Values from experiment

ErMn2Ge2 (I4/mmm, 10 atoms per cell, 293 K, powder diffraction) | experimental | conventional cell volume 168.2 Å³, or 16.82 Å³ per atom
CuC4N10H10Cl2 (P-1, Z = 1, 295 K, diffraction) | experimental | conventional cell volume 282.8 Å³, or 10.47 Å³ per atom
Ce5Sn4 (Pnma, 36 atoms per cell, diffraction) | experimental | conventional cell volume 1130 Å³, or 31.38 Å³ per atom
Nd2Zn5Pb (Cmcm, Z = 4, 200 K, diffraction) | experimental | conventional cell volume 675.9 Å³, or 21.12 Å³ per atom
C13H8F2O (C2/c, 96 atoms per cell, 295 K, diffraction) | experimental | conventional cell volume 1043 Å³, or 10.87 Å³ per atom
Na2SO3 (P-3, 12 atoms per cell) | experimental | conventional cell volume 159.1 Å³, or 13.26 Å³ per atom
Cd3P2 (P42/nmc, 40 atoms per cell) | experimental | conventional cell volume 944.5 Å³, or 23.61 Å³ per atom
CuPH5C2O4 (P21/c, Z = 4, 293 K, diffraction) | experimental | conventional cell volume 549.5 Å³, or 10.57 Å³ per atom
MnC5IO5 (Cmcm, Z = 4, 150 K, diffraction) | experimental | conventional cell volume 867.5 Å³, or 18.07 Å³ per atom
Zr (β, cI2, Im-3m, 2 atoms per cell) | experimental | conventional cell volume 47.01 Å³, or 23.50 Å³ per atom
Rb2C2O4 (Pbam, 16 atoms per cell, diffraction) | experimental | conventional cell volume 257.4 Å³, or 16.09 Å³ per atom
AgPdI3O9 (P-1, 28 atoms per cell, 173 K, diffraction) | experimental | conventional cell volume 437 Å³, or 15.61 Å³ per atom